Calculated properties

r²SCAN+rVV10 with HSE06 band edges gives F-43m InSb(100) grown on Fm-3m SrS(100) a valence band offset of InSb with respect to SrS of 1.94 eV and a conduction band offset of InSb with respect to SrS of -1.39 eV.

DFT-r2SCAN predicts that the Ba<sub>2</sub>V<sub>2</sub>O<sub>7</sub> (1 1 0) surface (space group C2/m) (terminated by O over O and Ba) has an outward displacement of the outermost O atoms relative to the slab centre of -0.28 Å.

DFT-r2SCAN predicts that Na<sub>3</sub>Sc<sub>3</sub>PuS<sub>8</sub> (space group R-3m) has a calculated E<sub>g</sub>^dir of 0.92 eV and a calculated fundamental gap including spin–orbit effects of 0.55 eV.

DFT-r2SCAN predicts that the LiCl (1 0 0) surface (space group P4<sub>2</sub>/mnm) (thickness t = 13.1 Å) has a calculated E<sub>gap</sub> of 6.52 eV. When bulk LiCl (phase not stated) is measured, the band gap is 9.4 eV (minimum gap).

DFT-r2SCAN predicts that La2Pd3ZnGa4 (space group P-4m2) has a mean atomic volume of 19.6 Å^3/atom.

DFT-PBEsol gives the HfTa<sub>2</sub>MoC<sub>3</sub> (11-20) surface (space group R3m) (thickness t = 4.7 Å) an electron work function of 3.90 eV.

HSE06 + SOC predicts that electrons in the conduction band of Rb<sub>2</sub>SiAs<sub>2</sub> (space group Ibam) has a Seebeck coefficient (1e+18 cm⁻³ doping, 600 K) of -652 μV/K, a Seebeck coefficient (1e+19 cm⁻³ doping, 600 K) of -455 μV/K, a Seebeck coefficient (1e+20 cm⁻³ doping, 600 K) of -266 μV/K and a Seebeck coefficient (1e+21 cm⁻³ doping, 600 K) of -118 μV/K.

r²SCAN+rVV10 predicts that C<sub>7</sub>H<sub>9</sub>FO<sub>3</sub> (space group P2<sub>1</sub>2<sub>1</sub>2<sub>1</sub>) has an electron effective mass along the a axis of 5.6 m_e, an effective electron mass in the c direction of 17 m_e and an electron effective mass along the b axis of 48 m_e.

HSE12s predicts that tetragonal SrRuO<sub>3</sub> (space group I4/mcm) has a mean density of states in a window of roughly ±0.2 eV centred on E<sub>F</sub> of 0.172 states/eV per atom, a DOS spin polarization near E<sub>F</sub> of -100 % and a largest local spin magnetic moment μ<sub>spin</sub> of 1.161 μB. In experiments on SrRuO3 (Pnma), the ordered moment is 1.4 μB (for Ru, neutron powder diffraction).

DFT-r2SCAN predicts that Ru<sub>4</sub>Rh<sub>7</sub>Pt (space group P-1) has a calculated fundamental gap including spin–orbit effects of 0.00 eV.

DFT-HSE06 predicts that MoSi<sub>2</sub>N<sub>4</sub> (space group P6<sub>3</sub>/mmc) has a calculated E<sub>gap</sub> of 2.23 eV. As measured, MoSi2N4 (P-6m2) has a band gap of 1.94 eV (film, 2D layer grown by CVD).

DFT-r2SCAN gives CaPdCuP2 (space group I-4m2) an imaginary part of the interband dielectric function at 0.5 eV of 7.3, an imaginary part of the interband dielectric function at 0.75 eV of 8.4, an imaginary part of the interband dielectric function at 1 eV of 5.2, an imaginary part of the interband dielectric function at 1.25 eV of 5.4, an imaginary part of the interband dielectric function at 1.5 eV of 10 and an imaginary part of the interband dielectric function at 2 eV of 16.

DFT-r2SCAN predicts that Y<sub>2</sub>Cu<sub>7</sub>Zn<sub>3</sub> (space group P2/m) has an unscreened Drude plasma frequency ħω_p of 5.67 eV, a lowest bare plasma energy over all polarisations of 4.92 eV, a lowest plasmon energy of 12.85 eV, a quasi-static Q<sub>LSPR</sub> (−ε<sub>1</sub>/ε<sub>2</sub>) at 633 nm of 1.7, a fraction of incident sunlight absorbed by an opaque specimen of 26 % and a daylight transmission at 10 nm thickness of 47 %.

DFT-r2SCAN predicts that HfPdAuGa (space group F-43m) has a R(450 nm) of 36 %, a R(550 nm) of 55 %, a R(633 nm) of 62 % and a R(650 nm) of 64 %.

DFT-HSE06 gives B19 TiAu martensite a mean density of states in a window of roughly ±0.2 eV centred on E<sub>F</sub> of 0.508 states/eV per atom, a DOS spin polarization near E<sub>F</sub> of -14.24 % and a largest local spin magnetic moment μ<sub>spin</sub> of 1.120 μB. In the lab, it shows an ordered moment of 0.15 μB (orthorhombic Pmma, for Ti, neutron diffraction).

DFT-r2SCAN predicts that the SrSi<sub>2</sub>O<sub>5</sub> (1 1 2) surface (space group Cmce) (terminated by half a plane of O over SiO<sub>2</sub>) has an occupied surface-state level above the bulk VBM of 0.34 eV, a depth of empty surface states below the conduction band minimum of 0.36 eV and an isotropic surface stress f (tensile positive) of 0.9 N/m.